{"formula": "Chevrel-phase Mo3Te4", "xc": "r²SCAN", "mean linear thermal expansion (1000 K) [ppm/K]": 8.4}
{"formula": "Ti4Co7Ge6", "sg": "Im-3m", "xc": "r²SCAN", "mean linear thermal expansion (1000 K) [ppm/K]": 11.0, "mean linear thermal expansion (1300 K) [ppm/K]": 11.0}
{"formula": "Ge3 O8 Si1", "sg": "P3221", "xc": "r²SCAN", "mean linear thermal expansion (1000 K) [ppm/K]": 9.9, "mean linear thermal expansion (1300 K) [ppm/K]": 10.0}
{"formula": "wurtz-stannite AgCd2GaS4", "xc": "r²SCAN", "mean linear thermal expansion (100 K) [ppm/K]": 2.5, "mean linear thermal expansion (200 K) [ppm/K]": 5.7, "mean linear thermal expansion (300 K) [ppm/K]": 6.8, "mean linear thermal expansion (400 K) [ppm/K]": 7.2, "mean linear thermal expansion (500 K) [ppm/K]": 7.4, "mean linear thermal expansion (700 K) [ppm/K]": 7.6}
{"formula": "Al1 Ga1 P2", "sg": "R3m", "xc": "r²SCAN", "mean linear thermal expansion (1000 K) [ppm/K]": 5.6, "mean linear thermal expansion (1300 K) [ppm/K]": 5.7}
{"formula": "CdO", "sg": "Fm-3m", "xc": "r²SCAN", "mean linear thermal expansion (1000 K) [ppm/K]": 13.8, "mean linear thermal expansion (1300 K) [ppm/K]": 13.9}
{"formula": "Zr3AlC2 MAX phase", "sg": "P63/mmc", "xc": "r²SCAN", "mean linear thermal expansion (100 K) [ppm/K]": 3.5, "mean linear thermal expansion (200 K) [ppm/K]": 5.8, "mean linear thermal expansion (300 K) [ppm/K]": 6.8, "mean linear thermal expansion (400 K) [ppm/K]": 7.3, "mean linear thermal expansion (500 K) [ppm/K]": 7.6, "mean linear thermal expansion (700 K) [ppm/K]": 7.8, "lab value": "linear thermal expansion coefficient = 7.6 10⁻⁶/K (polycrystal, in the basal plane, 298 to 673 K, variable-temperature XRD)"}
{"formula": "3R-MoSeS", "sg": "R3m", "xc": "r²SCAN+rVV10", "mean linear thermal expansion (1000 K) [ppm/K]": 8.4, "mean linear thermal expansion (1300 K) [ppm/K]": 8.4}
{"formula": "L10 NiCu", "xc": "r²SCAN", "mean linear thermal expansion (100 K) [ppm/K]": 7.6, "mean linear thermal expansion (200 K) [ppm/K]": 11.8, "mean linear thermal expansion (300 K) [ppm/K]": 13.0, "mean linear thermal expansion (400 K) [ppm/K]": 13.5, "mean linear thermal expansion (500 K) [ppm/K]": 13.8, "mean linear thermal expansion (700 K) [ppm/K]": 14.2}
{"formula": "stannite Cu2ZnGeSe4", "sg": "I-42m", "xc": "r²SCAN", "mean linear thermal expansion (1000 K) [ppm/K]": 10.9, "mean linear thermal expansion (1300 K) [ppm/K]": 11.0}